First-principles data

DFT-PBEsol gives marcasite-type FeSe2 in Pnnm (+2% [001] uniaxial strain, lateral dimensions fixed) an elastic strain energy of 4.897 meV/atom and a uniaxial stress (tension positive) of 4.995 GPa.
r2SCAN+rVV10 predicts that YRh3Si2 in Cccm has a plasma frequency along the direction where it is highest of 4.11 eV and an ω_p,max/ω_p,mid of 1.8.
r2SCAN+rVV10 predicts that β-PbO in Pbcm has a min ω_opt(Γ) of 57 1/cm, a wavenumber of the highest vibrational mode at the Brillouin zone center with TO–LO splitting of 534 1/cm and a mean polar phonon frequency of 75 1/cm.
DFT (r2SCAN) gives cubic Dy-Ga compound DyGa3 in Pm-3m a crystal density of 8.15 g cm⁻³, an energy relative to competing phases of 34 meV/atom and a density of states at the Fermi level of 0.40 per eV per atom.
DFT-PBEsol predicts that rhombohedral platinum zinc germanide PtZnGe in R-3m has an enthalpy of formation of -0.40 eV/atom.
DFT-PBEsol gives rhombohedral calcium iron hafnium oxide CaFe2HfO6 in R32 an enthalpy of formation of -2.23 eV/atom.
r2SCAN+D4 predicts that monoclinic CuTe2Cl in P21/c has an exfoliation energy of 18.6 meV Å⁻².
hybrid DFT (HSE06) predicts that monoclinic lithium aluminum selenide Li3AlSe3 in Cm has a magnetic moment of 0.00 μB per atom.
In the lab, KClO4 (Pnma) shows a density of 2520 kg/m³ (298 K). DFT-PBE predicts that tetragonal KClO4 in I-42m has a crystal density of 2.08 g cm⁻³, an energy relative to competing phases of 33 meV/atom and an E_coh of 3.10 eV/atom.
DFT-PBEsol predicts that Ca3Au3SnAs2 in P-62m has an isochoric thermal pressure coefficient γ_V at 300 K calculated with PBEsol of 4.44 MPa/K.
SCAN gives tetragonal magnesium tin oxide MgSn3O4 in P4mm a directionally averaged hole effective mass (harmonic mean) of 0.918 m_0.
In experiments on LiI (Fm-3m), the volume is 27.00 Å³/atom (diffraction). DFT (LDA) gives rock-salt LiI a volume of 24.4 Å^3/atom.